When the (010) facet of monoclinic IrTe₂ [C2/m, no. 12] (outermost layer IrTe₂, subsurface IrTe₂) is calculated with DFT (r2SCAN), the work function is 5.0 eV. In the lab, IrTe2 (P-3m1) shows a work function of 5.3 eV (single crystal, (001) face, 298 K, photoemission secondary-electron edge).
When LiZn2GaAl [F222] is calculated with hybrid DFT (HSE06), the computed band gap is 0.0 eV.
We ran r²SCAN+rVV10 on rhombohedral Sc₂CoBiCaI₄ [R3m, no. 160] and found that its net moment is 0.0 μB/atom.
We ran r²SCAN+rVV10 on a Mg₄Nb₂O₉(0001)/CdTe(111)B junction and found that its work of separation is 0.748 J/m², its shortest distance across is 2.23 Å and its interface dipole is -0.489 eV.
When a TiN(100)/ZrSe₃(001) junction is calculated with r²SCAN+rVV10, the shortest distance across is 2.88 Å and the interface dipole is -2.17 eV.
When tetragonal Pt₅CoP [P4/mmm, no. 123] is calculated with DFT (r2SCAN) (remark: metallic, and in good metals electrons carry most of the heat), the bulk over shear modulus is 2.84, the longitudinal sound speed is 4.52 km/s, the transverse sound speed is 2.21 km/s, the mean sound speed is 2.48 km/s, the Debye temperature is 300 K and the minimum lattice thermal conductivity is 0.82 W/(m K).
When NiPd2Te4 [C2/m] is calculated with DFT (r2SCAN), the elastic constant (C44) is 17.4 GPa, the elastic constant (C55) is 24.6 GPa, the elastic constant (C66) is 35.6 GPa, the elastic constant (C15) is -3.6 GPa, the elastic constant (C25) is -5.3 GPa and the elastic constant (C35) is -3.6 GPa.
We ran r²SCAN+rVV10 on a MnO₂(110)/YF₃(010) junction and found that its work of separation is 0.825 J/m², its shortest distance across is 1.83 Å and its interface dipole is 0.667 eV.
When triclinic Zr₂Cu₂O₅ [P1̄, no. 2] is calculated with DFT (r2SCAN), the density is 5.29 g/cm³, the energy above competing phases is 63 meV/atom and the cohesive energy is 6.31 eV/atom.
We ran hybrid DFT (HSE06) on NiSi [Pmmn] (+1.5% shear strain between [010] and [100]) and found that its lowest optical phonon at the zone centre (negative if imaginary) is 185.4 cm⁻¹.
When tetragonal InRh₂Fe [P4/mmm, no. 123] (-4.5% [100] uniaxial strain) is calculated with DFT (r2SCAN), the lowest optical phonon at the zone centre (negative if imaginary) is 133.3 cm⁻¹.
We ran DFT (r2SCAN) on Heusler AlHfCo₂ and found that its absorption of a small sphere in water (400 to 700 nm) is 11 μm²/μm³ and its absorption of a small sphere in water (700 to 1350 nm) is 6.0 μm²/μm³.
When hexagonal AgSrSi [P6₃/mmc, no. 194] is calculated with DFT (r2SCAN), the lattice constant a is 4.341 Å and the lattice constant c is 9.269 Å.
We ran DFT (r2SCAN) on monoclinic Zn₃AuCa₃ [C2/m, no. 12] and found that its colour CIELAB (L*) is 84, its colour CIELAB (a*) is 3, its colour CIELAB (b*) is 4 and its colour CIELAB (C*) is 5.
When tetragonal NpSb [P4/mmm, no. 123] is calculated with r²SCAN+rVV10, the lowest plasmon is 14.56 eV, the sunlight absorbed by an opaque piece is 47 %, the daylight through a 10 nm film is 28 % and the width of hyperbolic range is 0.00 eV.
When amorphous Hf₀.₅₇Al₀.₄₃O₁.₂₅₄N₀.₃₅₄ is calculated with r²SCAN+rVV10 (remark: a learned potential made the glass), the harmonic heat capacity (500 K) is 0.409 J/(g K) and the harmonic heat capacity (600 K) is 0.426 J/(g K).
When tetragonal Pt₆VZr [P4/mmm, no. 123] is calculated with DFT (r2SCAN), the elastic constant (C11) is 346 GPa, the elastic constant (C12) is 194 GPa, the elastic constant (C13) is 191 GPa, the elastic constant (C33) is 349 GPa, the elastic constant (C44) is 131 GPa and the elastic constant (C66) is 137 GPa.
When tetragonal CrLaO₄ [I4₁/amd, no. 141] is calculated with r²SCAN+U (remark: without LO-TO splitting), the top optical phonon is 867 cm-1.
We ran r²SCAN + SOC on holes in Ba3Si4 [P42/mnm] (remark: The undoped crystal's own electrons and holes change the coefficient by 10 μV/K or more up to 10¹⁹ per cm³ at 300 K, up to 10²⁰ at 600 K and up to 10²¹ at 900 K, and the second set's often at heavier doping and lower temperature too. Those values, of which some even have their sign reversed, hang on the gap, and on giving electrons and holes the same relaxation time. r2SCAN usually makes a gap too narrow. HSE06 gives these bands a gap of 0.33 eV) and found that its highest power factor over relaxation time (300 K) is 10 ×10¹⁰ W/(m K² s), its highest power factor over relaxation time (600 K) is 14 ×10¹⁰ W/(m K² s) and its highest power factor over relaxation time (900 K) is 8.5 ×10¹⁰ W/(m K² s).
When cubic Kr [Im3̄m, no. 229] is calculated with SCAN, the mean electron mass is 0.53 m_e. In experiments on Kr (solid, Fm-3m), the electron mass is 0.5 m_e (from Wannier series of methyl iodide impurity, impurity absorption spectra).
When orthorhombic Co₄Y₃Si₄ [Immm, no. 71] is calculated with DFT (r2SCAN), the mean Bader charge (Y) is 1.71 e, the mean Bader charge (Co) is -0.77 e and the mean Bader charge (Si) is -0.51 e.
We ran DFT (r2SCAN) on hexagonal PtBa [P6₃/mmc, no. 194] and found that its shear modulus is 19.0 GPa, its Young's modulus is 51.0 GPa, its Poisson ratio is 0.34, its density is 9.05 g/cm³, its hydrostatic bulk modulus is 53.8 GPa and its universal anisotropy index is 0.46.
We ran r²SCAN+rVV10 on face-centered cubic Cd and found that its volume is 21 Å³/atom. Experimentally, Cd (P63/mmc) has a volume of 21.59 Å³/atom (diffraction).
We ran DFT (r2SCAN) on tetragonal ordered Sn₀.₇₅Ge₀.₂₅ [P4̄m2, no. 115] and found that its density is 5.55 g/cm³, its energy above competing phases is 40 meV/atom, its cohesive energy is 3.38 eV/atom and its states at Fermi level is 0.04 per eV per atom.
When orthorhombic H₃O₅LiS [Pna2₁, no. 33] is calculated with DFT (r2SCAN), the bulk over shear modulus is 2.19, the longitudinal sound speed is 5.23 km/s, the transverse sound speed is 2.78 km/s, the mean sound speed is 3.11 km/s, the Debye temperature is 432 K and the minimum lattice thermal conductivity is 1.3 W/(m K).
When tetragonal Pt₂Ni [I4/mmm, no. 139] is calculated with DFT (r2SCAN), the field gradient Vzz (Ni) is 4.36 ×10²¹ V/m², the field gradient's asymmetry (Ni) is 0.00, the quadrupole coupling size (Ni) is 17.1 MHz and the highest NQR line (Ni) is 8.54 MHz.
We ran r²SCAN+rVV10 with HSE06 band edges on Mg on Cu's site in Rb2CuTaSe4 [Fddd] (in the growth that favours it most) and found that its formation energy with Fermi level at valence band top (charge +1) is -0.21 eV, its formation energy with Fermi level at valence band top (charge 0) is 1.77 eV and its formation energy with Fermi level at valence band top (charge -1) is 4.36 eV.
When rhombohedral Ir₅Ni₂Y₂ [R3̄m, no. 166] is calculated with DFT (r2SCAN), the unscreened plasma energy of free electrons is 3.01 eV, the least unscreened plasma energy over polarisations is 2.35 eV, the lowest plasmon is 14.75 eV, the plasmonic quality −ε1/ε2 at 633 nm is 0.29, the sunlight absorbed by an opaque piece is 33 % and the daylight through a 10 nm film is 16 %.
We ran DFT (r2SCAN) on tetragonal IrFeMn₂ [I4/mmm, no. 139] and found that its nearest neighbours (Fe–Ir) is 2.65 Å and its nearest neighbours (Mn–Mn) is 2.65 Å.
When monoclinic PuLi₂SbSe₄ [P2/m, no. 10] is calculated with hybrid DFT (HSE06), the computed least direct gap is 1.39 eV.
We ran r²SCAN+rVV10 on Ac2OTe2 [Ibam] and found that its mean Bader basin volume (Ac) is 25.2 Å³, its mean Bader basin volume (O) is 13.6 Å³ and its mean Bader basin volume (Te) is 44.7 Å³.
When a substitutional Al impurity at the Si site (Al_Si) in wurtzite-stannite ZnAg₂SiS₄ (in the growth limit that most favours this defect) is calculated with r²SCAN with HSE06 band edges, the formation energy with Fermi level in mid gap is 0.04 eV.